Computed values

When PtNi<sub>3</sub>O<sub>6</sub> in R3, No. 146 (+3% biaxial strain parallel to (0001)) is calculated with r²SCAN, the net spin moment is 0.0 μB per atom.
When non-crystalline Si-Ti-O (cation ratio Si:Ti = 93:7) is calculated with r2SCAN+rVV10 (remark: a learned potential made the glass; the cells have voids), the harmonic c<sub>V</sub> at 100 K is 0.260 J/(g K), the harmonic c<sub>V</sub> at 150 K is 0.408 J/(g K), the harmonic c<sub>V</sub> at 200 K is 0.532 J/(g K), the harmonic c<sub>V</sub> at 250 K is 0.637 J/(g K), the harmonic c<sub>V</sub> at 300 K is 0.726 J/(g K) and the harmonic c<sub>V</sub> at 400 K is 0.861 J/(g K).
We ran r²SCAN on AgGa in Pnma, No. 62 and found that its interband contribution to ε<sub>2</sub> at 0.5 eV is 50, its interband contribution to ε<sub>2</sub> at 0.75 eV is 37, its interband contribution to ε<sub>2</sub> at 1 eV is 44, its interband contribution to ε<sub>2</sub> at 1.25 eV is 59, its interband contribution to ε<sub>2</sub> at 1.5 eV is 57 and its interband contribution to ε<sub>2</sub> at 2 eV is 29.
We ran HSE06 on Y<sub>2</sub>MgPdO<sub>6</sub> in R-3, No. 148 and found that its theoretical smallest direct gap is 3.70 eV and its theoretical band gap with SOC is 3.71 eV.
When orthorhombic ScSi (001) deposited on rhombohedral AlF<sub>3</sub> (0001), coincidence cell 3 is calculated with r2SCAN+rVV10 (remark: this method failed a lab check: work of separation), the separation work is 1.11 J/m2.
We ran r²SCAN on BaRh6Sb4 in P-6m2 and found that its bulk modulus is 149 GPa.
We ran r²SCAN on Zn2SiO4 in R-3 and found that its elastic modulus c<sub>11</sub> is 181 GPa, its elastic modulus c<sub>12</sub> is 120 GPa, its elastic modulus c<sub>13</sub> is 98.0 GPa, its elastic modulus c<sub>33</sub> is 254 GPa, its elastic modulus c<sub>44</sub> is 29.4 GPa and its elastic modulus c<sub>14</sub> is 1.2 GPa.
We ran r²SCAN on CuAu-ordered GaAlN2 in P-4m2 and found that its average linear thermal expansion coefficient at 1300 K is 5.9 10⁻⁶/K.
When TlBeBr<sub>3</sub> in C2/m, No. 12 is calculated with r2SCAN+rVV10, the occupation n_6s per Tl atom is 2.0, the occupied Tl 6s band centre relative to the VBM is -3.14 eV, the occupation n_6p per Tl atom is 0.7, the occupation n_4p per Br atom is 5.3 and the occupied Br 4p band centre relative to the VBM is -1.60 eV.
We ran RPBE on the (11-1) surface of Co7Ge in C2/m (slab: large) (remark: relaxed again to a b axis 24% longer than its try's) and found that its E<sub>ad</sub> of O using RPBE is 0.09 eV.
When PtSnTe3S in P3m1 (+1% uniaxial strain along [11-20]) is calculated with rVV10, the lowest zone-centre optic mode frequency (negative when imaginary) is 31.91 1/cm.
We ran WC on Sc<sub>2</sub>TiN<sub>3</sub> in P-3m1, No. 164 (with the lattice vectors of Sc<sub>2</sub>HfN<sub>3</sub>) and found that its DOS near E<sub>F</sub> (about ±0.2 eV) is 0.260 states/eV per atom.
We ran r2SCAN with HSE06 band edges on a H interstitial (H<sub>i</sub>) in MgGa<sub>4</sub>O<sub>7</sub> in C2/c, No. 15 (defect formation energy minimized over growth conditions) and found that its formation energy with the Fermi level at midgap is 0.03 eV.
When the triclinic Mg<sub>2</sub>V<sub>2</sub>O<sub>7</sub> (001)/cubic PbSe (110) heterojunction is calculated with r2SCAN+rVV10 with HSE06 band edges, the valence band discontinuity ΔE<sub>v</sub> (positive if higher in Mg<sub>2</sub>V<sub>2</sub>O<sub>7</sub>) is -3.62 eV.
We ran r2SCAN+rVV10 on Tl<sub>2</sub>InPaTe<sub>4</sub> in P2/m, No. 10 and found that its occupation n_6s per Tl atom is 1.9, its E<sub>F</sub>-referenced center of mass of the occupied Tl 6s partial DOS is -5.39 eV, its occupation n_6p per Tl atom is 1.1, its occupation n_5s per In atom is 1.5, its E<sub>F</sub>-referenced center of mass of the occupied In 5s partial DOS is -4.20 eV and its occupation n_5p per In atom is 1.5.
We ran PET-MAD-S 1.6 (machine-learned potential) on NaKTa2S4 in P-3m1 and found that its c<sub>44</sub> is 43.92 GPa, its Poisson's ratio (Voigt–Reuss–Hill average) is 0.237, its polycrystalline longitudinal elastic wave velocity v<sub>l</sub> is 4.824 km/s, its speed of sound (shear waves, polycrystal) is 2.831 km/s and its θ<sub>D</sub> from the mean sound velocity is 351.0 K.
We ran r²SCAN on La2MnAlS6 in P2_1/c, No. 14 and found that its Weiss temperature is -9.8 K.
We ran r²SCAN on Ca<sub>2</sub>YVO<sub>6</sub> in P2<sub>1</sub>/c, No. 14 and found that its mean longitudinal optical phonon energy is 76 meV.
When Y8ZnGe3Te4 in R-3m is calculated with r2SCAN+rVV10, the net spin moment is 0.0 μB per atom.
When TaW in P21/m is calculated with r²SCAN, the elastic modulus c<sub>44</sub> is 79.1 GPa, the elastic modulus c<sub>55</sub> is 95.3 GPa, the elastic modulus c<sub>66</sub> is 84.2 GPa, the elastic modulus c<sub>15</sub> is -4.5 GPa, the elastic modulus c<sub>25</sub> is 12.9 GPa and the elastic modulus c<sub>35</sub> is 2.2 GPa.
When MgCd<sub>2</sub>Se<sub>3</sub> in P3m1, No. 156 is calculated with r2SCAN+D3(BJ)-ATM (remark: without LO-TO splitting), the highest optical phonon frequency at Γ is 320 1/cm.
We ran r2SCAN+rVV10 on amorphous Si60C40 at 2.417 g/cm³ (remark: a learned potential made the glass) and found that its harmonic c<sub>V</sub> at 100 K is 0.209 J/(g K), its harmonic c<sub>V</sub> at 150 K is 0.387 J/(g K), its harmonic c<sub>V</sub> at 200 K is 0.540 J/(g K), its harmonic c<sub>V</sub> at 250 K is 0.664 J/(g K), its harmonic c<sub>V</sub> at 300 K is 0.760 J/(g K) and its harmonic c<sub>V</sub> at 400 K is 0.891 J/(g K).
We ran r²SCAN on Ce<sub>5</sub>Sn<sub>3</sub> in I4/mcm, No. 140 and found that its volume magnetization μ<sub>0M</sub> is 0.41 T.
We ran r2SCAN0 on zircon LuVO<sub>4</sub> (remark: without LO-TO splitting) and found that its highest optical phonon frequency at Γ is 970 1/cm. In experiments on it, the highest zone-centre phonon is 899 cm⁻¹ (Raman).
We ran r2SCAN+U on tetragonal Sr<sub>2</sub>NiWO<sub>6</sub> and found that its mean Ni spin magnetic moment including the spin polarization it induces is 2 μB.
We ran r2SCAN+rVV10 on Ga<sub>2</sub>PaBr<sub>6</sub> in R-3, No. 148 and found that its EFG V<sub>zz</sub> (Ga) is 0.51 ×10²¹ V/m², its quadrupole asymmetry parameter for gallium is 0.00, its size of the Ga NMR quadrupolar coupling C<sub>Q</sub> is 2.11 MHz, its highest pure quadrupole resonance frequency of gallium is 1.06 MHz, its EFG V<sub>zz</sub> (Br) is -4.13 ×10²¹ V/m² and its quadrupole asymmetry parameter for bromine is 0.84.
We ran r²SCAN on BaMgAg<sub>2</sub>Zn in Imm2, No. 44 and found that its reflectivity (450 nm) is 61 %, its reflectivity (550 nm) is 69 %, its reflectivity (633 nm) is 70 % and its reflectivity (650 nm) is 71 %.
We ran r²SCAN on VCrPt<sub>2</sub> in Cmmm, No. 65 and found that its abs(m<sub>spin</sub>) on V (SOC) is 1.53 μB and its abs(m<sub>spin</sub>) on Cr (SOC) is 2.93 μB.
We ran r²SCAN on TmIrGe in Pnma, No. 62 and found that its lightness in the CIE L*a*b* color space is 71, its CIE 1976 a* coordinate is -1, its color parameter b* is 0.00 and its chroma (C*<sub>ab</sub>) is 1.
We ran r2SCAN+rVV10 with HSE06 band edges on Pb (111) on top of Sr-terminated SrHfO<sub>3</sub> (101) and found that its electron injection barrier is 2.92 eV.
We ran PET-OMAD-S (machine-learned potential) on BeHg<sub>3</sub>S<sub>4</sub> in R3m, No. 160 and found that its Hill shear modulus is 17.41 GPa, its Young's modulus E in the Hill approximation is 47.72 GPa, its c<sub>11</sub> is 74.87 GPa, its c<sub>12</sub> is 44.71 GPa, its c<sub>13</sub> is 50.47 GPa and its c<sub>33</sub> is 132.8 GPa.
We ran r2SCAN + spin-orbit coupling on MgVRh<sub>2</sub> in P4/mmm, No. 123 and found that its MAE per unit volume is 0.17 MJ/m³ and its magnetic anisotropy ΔE is 0.058 meV per magnetic atom.